Measured properties

Experiment gives LaCrSb3 (Pbcm, 20 atoms per cell, 295 K, neutron powder diffraction) a conventional cell volume of 505 Å³.
Experiment gives BaN2 (C2/c, Z = 4, 295 K, diffraction) a conventional cell volume of 220.7 Å³.
Experiments find that Ca2MgSi2O7 (akermanite (melilite type), P-421m, Z = 2) has a conventional cell volume of 308.2 Å³.
Experiment gives Cs3BiCl6 (C2/c, Z = 8, diffraction) a conventional cell volume of 2883 Å³.
Experiment gives Ta4AlC3 (α, P63/mmc, Z = 2) a conventional cell volume of 200.6 Å³.
Experiments find that CH (P21/c, Z = 12, 120 K, diffraction) has a conventional cell volume of 199.3 Å³.
Experiments find that NaH3CN4O (Pmma, 20 atoms per cell, low-temperature X-ray diffraction) has a conventional cell volume of 209.5 Å³.
Experiment gives CoMoH2SeO7 (P-1, Z = 2, 293 K, diffraction) a conventional cell volume of 270.3 Å³.
Experiment gives PuP2H4CO7 (Pbca, 120 atoms per cell, 100 K, diffraction) a conventional cell volume of 1337 Å³.
Experiment gives CdO2 (pyrite type, Pa-3, Z = 4) a conventional cell volume of 146.4 Å³.
Experiment gives GaAs (zinc blende, F-43m, 8 atoms per cell) a conventional cell volume of 185.2 Å³.
Experiments find that ErCo12B6 (SrNi12B6 type, R-3m, hexagonal axes, 57 atoms per cell, 298 K) has a conventional cell volume of 573.2 Å³.